formula; space group; case; method; remark; result; measured
hexagonal SnTi₃; -; -; LDA; -; electronic DOS in a window of about ±0.2 eV centered on the Fermi energy 1.045 states/eV per atom; -
Zn₅ScMg₄; P4/mmm; -; r²SCAN; doubtful; electronic DOS in a window of about ±0.2 eV centered on the Fermi energy 0.369 states/eV per atom; -
ordered Ta₀.₅Nb₀.₅W₀.₅Mo₁.₅; Pm; in the TaNbWRu₃ lattice; LAK; -; electronic DOS in a window of about ±0.2 eV centered on the Fermi energy 0.444 states/eV per atom; -
Zr2TaSiC4; P3m1; -; SCAN; -; electronic DOS in a window of about ±0.2 eV centered on the Fermi energy 0.385 states/eV per atom; -
LiAu₃La₄; Pmm2; -; PBEsol; -; electronic DOS in a window of about ±0.2 eV centered on the Fermi energy 0.985 states/eV per atom; -
Ag₃Pt₄W; I4/mmm; -; optB88-vdW; -; electronic DOS in a window of about ±0.2 eV centered on the Fermi energy 0.574 states/eV per atom; -
Ga₃RuCaLi; R3m; (0001)-plane biaxial strain: -1.5%; LDA; -; electronic DOS in a window of about ±0.2 eV centered on the Fermi energy 0.609 states/eV per atom; -
Ta₅Ti₂; I4/mmm; -; BEEF-vdW; -; electronic DOS in a window of about ±0.2 eV centered on the Fermi energy 1.703 states/eV per atom; -
CuCaO₂; Cmmm; at 8 GPa; r²SCAN; -; electronic DOS in a window of about ±0.2 eV centered on the Fermi energy 0.265 states/eV per atom; -
AlInAgMg; Cm; -; LDA; -; "electronic DOS in a window of about ±0.2 eV centered on the Fermi energy 0.266 states/eV per atom; average band velocity magnitude at EF 10.26 10⁵ m/s"; -
B2 iron monoaluminide; -; -; HSEsol; -; "electronic DOS in a window of about ±0.2 eV centered on the Fermi energy 0.755 states/eV per atom; spin polarization near the Fermi level -84.43 %; highest spin magnetic moment among all atomic sites 1.020 Bohr magnetons"; ordered moment 0 μB (for Fe)
Ca₆O₅F (010); C2/m; 5.1 Å thick; AM05; -; electronic DOS in a window of about ±0.2 eV centered on the Fermi energy 0.155 states/eV per atom; -
PdPtCo₂Si₂; P4mm; [110] axis strained by +2.25%, remaining dimensions unchanged; vdW-DF-cx; -; "electronic DOS in a window of about ±0.2 eV centered on the Fermi energy 0.803 states/eV per atom; E_strained − E_unstrained 6.249 meV atom⁻¹; uniaxial tensile stress (negative in compression) 6.934 GPa"; -
ScZrN2; P4/mmm; -1.5% uniaxial strain along [110]; LAK; -; "electronic DOS in a window of about ±0.2 eV centered on the Fermi energy 0.216 states/eV per atom; average band velocity magnitude at EF 8.894 10⁵ m/s; E_strained − E_unstrained 4.873 meV atom⁻¹; uniaxial tensile stress (negative in compression) -7.098 GPa"; -
Ru9Al; P-6m2; -0.5% biaxial strain in the (11-20) plane; MS1; -; electronic DOS in a window of about ±0.2 eV centered on the Fermi energy 0.740 states/eV per atom; -
Ga₂HfY₂ (100); P4/mbm; 18.2 Å thick; HSE12s; -; electronic DOS in a window of about ±0.2 eV centered on the Fermi energy 0.794 states/eV per atom; -
InGa4AsBi4; R3m; -; r2SCAN+D3(BJ); -; electronic DOS in a window of about ±0.2 eV centered on the Fermi energy 0.107 states/eV per atom; -
ordered Ga₀.₅Al₀.₅As₀.₅Sb₀.₅; Cm; -; PBEsol; -; "electronic DOS in a window of about ±0.2 eV centered on the Fermi energy 0.354 states/eV per atom; average band velocity magnitude at EF 9.794 10⁵ m/s"; -
AlGa₆Mg; P4/mmm; at 2.5 GPa; r2SCAN+rVV10; -; electronic DOS in a window of about ±0.2 eV centered on the Fermi energy 0.339 states/eV per atom; -
TiPtCuZn; I-4m2; -; mBEEF; -; "electronic DOS in a window of about ±0.2 eV centered on the Fermi energy 0.684 states/eV per atom; average band velocity magnitude at EF 3.508 10⁵ m/s"; -
AuFe₄Zr; F4̄3m; -; r2SCAN+rVV10; -; "electronic DOS in a window of about ±0.2 eV centered on the Fermi energy 0.450 states/eV per atom; spin polarization near the Fermi level -20.69 %; highest spin magnetic moment among all atomic sites 2.652 Bohr magnetons"; -
Ag₄LaBa₃; P4/mmm; -; optB88-vdW; -; electronic DOS in a window of about ±0.2 eV centered on the Fermi energy 0.965 states/eV per atom; -
Al₄Ni (110); I4/mmm; 3.9 Å thick; SOGGA; -; electronic DOS in a window of about ±0.2 eV centered on the Fermi energy 0.566 states/eV per atom; -
VMo2S4; C2/m; -; HSE06; -; "electronic DOS in a window of about ±0.2 eV centered on the Fermi energy 0.137 states/eV per atom; spin polarization near the Fermi level 14.23 %; highest spin magnetic moment among all atomic sites 2.438 Bohr magnetons"; -
Ni₂Y₃Si₂ (010); Immm; 8.1 Å thick; optPBE-vdW; -; electronic DOS in a window of about ±0.2 eV centered on the Fermi energy 0.975 states/eV per atom; -
Sn₂PdLa (100); Cmcm; 11.2 Å thick; HISS; -; electronic DOS in a window of about ±0.2 eV centered on the Fermi energy 0.505 states/eV per atom; -
TlLa₂MgN; P4/mmm; -; PBEsol+SOC; -; electronic DOS in a window of about ±0.2 eV centered on the Fermi energy 0.389 states/eV per atom; -
Heusler InCu₂Sc; Fm3̄m; -; r²SCAN; -; "electronic DOS in a window of about ±0.2 eV centered on the Fermi energy 0.347 states/eV per atom; average band velocity magnitude at EF 6.257 10⁵ m/s"; -
Ti2Sn; P63/mmc; +3% uniaxial strain along [11-20]; rMS-RPBEl; -; electronic DOS in a window of about ±0.2 eV centered on the Fermi energy 0.581 states/eV per atom; -
rhombohedral perovskite CuLaO₃; -; -; revTPSS; -; electronic DOS in a window of about ±0.2 eV centered on the Fermi energy 0.275 states/eV per atom; -
Au₄V; I4/mmm; (001)-plane biaxial strain: +3%; PBEsol; -; "electronic DOS in a window of about ±0.2 eV centered on the Fermi energy 0.644 states/eV per atom; E_strained − E_unstrained 12.37 meV atom⁻¹; mean biaxial stress (tension positive) 3.523 GPa"; -
NbO₂ (niobium dioxide); Fmm2; -; r2SCAN+D3(BJ); -; "electronic DOS in a window of about ±0.2 eV centered on the Fermi energy 0.466 states/eV per atom; average band velocity magnitude at EF 2.869 10⁵ m/s"; -